Q: What does r²SCAN give for MoMnSn4 (I422, no. 97)?
A: The maximum local magnetic moment is 3.63 μB, the magnetisation μ_0M is 0.33 T, the magnitude of the spin polarisation P at the Fermi energy is 36 % and the lowest energy among non-FM spin configurations, referenced to FM is 9 meV per magnetic atom.

Q: What does r²SCAN give for NaYHg4O4 (C2/c, no. 15)?
A: The bulk elastic modulus is 46 GPa.

Task: estimate the r²SCAN result for Li4Ca(BO3)2 (Pnnm, no. 58).
Answer: density 2.40 g/cm3, E_compound − E_competing phases -5 meV/atom and cohesive energy 5.54 eV/atom

Q: What does PBEsol, quasi-harmonic to first order give for TaPdPt2 (Pmmn, no. 59)?
A: The mean linear CTE (300–1000 K, PBEsol) is 8.0 ppm/K, the PBEsol coefficient of linear thermal expansion (CLTE) at room temperature, averaged over the three axes is 7.7 ppm/K, the Grüneisen γ (PBEsol, 300 K) is 2.38 and the isochoric thermal pressure coefficient at room temperature calculated with the PBEsol functional is 6.30 MPa/K.

Task: estimate the derived from perturbation theory for the dielectric response (r2SCAN) result for silver tricyanomethanide (AgC4N3) (P-1, no. 2).
Answer: in-plane birefringence Δn 0.449

Task: estimate the derived from r2SCAN+U and from harmonic phonons (PBEsol) result for NiCoMn2O6 (R3, no. 146).
Answer: ρc_v (PBEsol, harmonic, 298 K) 3.22 MJ/(m³·K)

Task: estimate the rev-vdW-DF2 result for MgZnCl4 (I-4, no. 82).
Answer: net magnetization 0.00 μB/atom

In experiments on AlN (F-43m), the highest zone-centre phonon is 646 cm⁻¹ (film, infrared spectroscopic ellipsometry).
Q: What does MEAM (force field) give for aluminum nitride (AlN) ((0001)-plane biaxial strain: -1.5%) (remark: without LO-TO splitting)?
A: The ω_max(Γ) is 833 1/cm.

Q: What does r²SCAN give for Sc3Pd3BeSi2 (P-62m)?
A: The density is 6.07 g/cm3, the E_compound − E_competing phases is -12 meV/atom, the cohesive energy is 5.07 eV/atom and the electronic DOS g(E_F) is 0.50 per eV per atom.

When the (110) surface of InP (F-43m) is measured, the surface ionisation energy is 5.68 eV (single crystal, (110) face, photoelectric threshold).
Task: estimate the optB86b-vdW result for a (1 1 0)-oriented surface of indium phosphide (InP) (12.5 Å thick).
Answer: E_vac − E_VBM 5.30 eV

Task: estimate the r2SCAN+rVV10 result for ThAsTe (P4/nmm) (no spin).
Answer: bulk elastic modulus 82 GPa

In experiments on Si3N4 (P31c), the optical gap is 5.6 eV (powder, diffuse reflectance edge) and the density is 3.2 g/cm³ (α, 300 K).
Q: What does HSE06 give for α-silicon nitride?
A: The calculated direct band gap is 6.21 eV, the density is 3.19 g/cm3 and the E_compound − E_competing phases is -509 meV/atom.

Task: estimate the GGA-PBEsol result for L12 PdCu3 (Pm-3m, no. 221) ((001) in-plane biaxial strain of +1.6%, no out-of-plane cell relaxation) (remark: doubtful).
Answer: average band velocity magnitude at E_F 6.835 10⁵ m/s

Task: estimate the GGA-PBE result for LuZrCl7 (P-1, no. 2).
Answer: density 2.32 g/cm3, E_compound − E_competing phases 29 meV/atom and cohesive energy 4.29 eV/atom

Task: estimate the r2SCAN+rVV10 result for AgSnCl3 (R3c, no. 161).
Answer: static dielectric constant 14.8

Task: estimate the GGA-PBEsol result for a neutral Rb-site vacancy (V_{Rb}) (site 1 of 2) in Rb4AgFeF8 (C2/m, no. 12) (supercell of 28 atoms) (remark: not the ground state; doubtful: the moment doesn't fit the electron count, so bands are partly filled on this k-mesh).
Answer: net μ_spin per cell 9.59 μB and largest local magnetic moment (spin contribution) 3.802 μB

In the lab, Y (P63/mmc) shows a = 3.65 Å (hexagonal) and a density of 4.47 g/cm³ (hcp, 298 K).
Task: estimate the GGA-PBEsol result for hcp yttrium.
Answer: cell length a 3.598 Å, cell parameter along the c axis 5.562 Å, density 4.735 g/cm3 and average nearest-neighbor distance 3.471 Å

Q: What does rev-vdW-DF2 give for a sheet of graphite (C) (P63/mmc) (3 layers)?
A: The cleaving energy is 0.44 J m⁻².

Q: What does G0W0 from r2SCAN give for AcGaO3 (R-3c, no. 167)?
A: The smallest direct quasiparticle gap from G0W0 on top of r2SCAN is 5.49 eV and the lowest direct bandgap relative to the fundamental bandgap (one-shot GW from r2SCAN) is 0.16 eV.

Task: estimate the the Bethe-Salpeter equation (on r2SCAN's bands) result for KBaCl3 (P3m1, no. 156) (gap: G0W0).
Answer: BSE-calculated electron–hole binding energy of the lowest-lying spin-singlet exciton 1.251 eV, energy of the first bright exciton relative to the lowest singlet exciton 41 meV, total oscillator strength of the lowest bright exciton 0.17 per nm³, oscillator strength f of the lowest-energy bright exciton, maximized over light polarization 0.2 per nm³ and singlet–triplet energy gap ΔE_ST 258.2 meV

Q: What does r2SCAN+rVV10 give for RbHg2AsBr2 (P-4m2, no. 115)?
A: The electron DOS mass is 0.14 m_0, the m*_e along the lightest axis is 0.11 m_0, the electron effective mass in the heaviest direction is 0.25 m_0, the energy separation to the next conduction band at the CBM is 2.28 eV, the hole density-of-states effective mass is 3.20 m_0 and the lowest hole effective mass in any crystal direction is 0.27 m_0.

In experiments on unstrained HfN (NaCl type, Fm-3m), the resistivity is 32 μΩ cm. In experiments on unstrained HfN (cubic, Fm-3m), the resistivity is 33 μΩ cm (298 K).
Task: estimate the GGA-PBEsol result for B1 hafnium nitride (uniaxial ε_[001] = +3%, ε_⊥ = 0).
Answer: softest optical mode frequency at q = 0 (negative if unstable) 420.2 1/cm, ρ_ab (phonon-limited, 300 K) 12.02 μΩ cm, phonon-limited resistivity along the c axis at room temperature 16.53 μΩ cm, electron-phonon mass enhancement parameter λ 0.814 and mean free path of electrons at room temperature 5.203 nm

Q: What does GGA-PBEsol give for ZrCd2Al (Fm-3m)?
A: The softest optical mode frequency at q = 0 (negative if unstable) is 118.5 1/cm.

Q: What does GW (G0W0 from PBEsol) give for Al2AsSb (P-4m2, no. 115) (under 2 GPa)?
A: The calculated bandgap is 1.25 eV.

When Tl3AsSe3 (R3m) is measured, the band gap is 1.3 eV.
Task: estimate the PBE0@PBE result for thallium arsenic selenide (Tl3AsSe3) (R3m, no. 160).
Answer: calculated lowest direct bandgap 1.891 eV

Q: What does GGA-PBEsol give for Al3P2As (I-4m2)?
A: The transverse wave speed c_T in a polycrystalline solid is 3.920 km/s and the elastic Debye temperature θ_D is 469.1 K.

Task: estimate the r2SCAN+rVV10 result for PbRu(CN)4 (P2_1, no. 4).
Answer: formation enthalpy 0.23 eV/atom

Task: estimate the r2SCAN+rVV10 result for Rb4CuO2I2 (Ibam).
Answer: maximum local magnetic moment 0.58 μB, magnetisation μ_0M 0.00 T and lowest energy among non-FM spin configurations, referenced to FM -8 meV per magnetic atom

Task: estimate the PET-OMat-S+D3(BJ) (machine-learned potential) result for GaAlN2 (R3m, no. 160).
Answer: average κ_L at room temperature 154.3 W m⁻¹ K⁻¹, phonon thermal conductivity perpendicular to the c-axis at room temperature 171.3 W m⁻¹ K⁻¹, lattice thermal conductivity κ_L along c at room temperature 120.4 W m⁻¹ K⁻¹ and direction-averaged lattice contribution to the thermal conductivity at room temperature with every element isotopically pure 167.8 W m⁻¹ K⁻¹

Task: estimate the r2SCAN+rVV10 result for AlZrTe (I4/mmm).
Answer: density 6.19 g/cm3, E_compound − E_competing phases 157 meV/atom, cohesive energy 4.76 eV/atom and electronic DOS g(E_F) 0.39 per eV per atom

Q: What does HSE06 give for K2SnO2 (P2_12_12_1, no. 19)?
A: The calculated direct band gap is 3.20 eV.

Q: What does GGA-PBEsol give for CdZnSSe (P3m1, no. 156)?
A: The polycrystalline shear modulus in the Voigt-Reuss-Hill approximation is 21.44 GPa, the polycrystalline Young's modulus (Hill) is 57.75 GPa, the C11 is 91.26 GPa, the C12 is 49.69 GPa and the C13 is 42.76 GPa.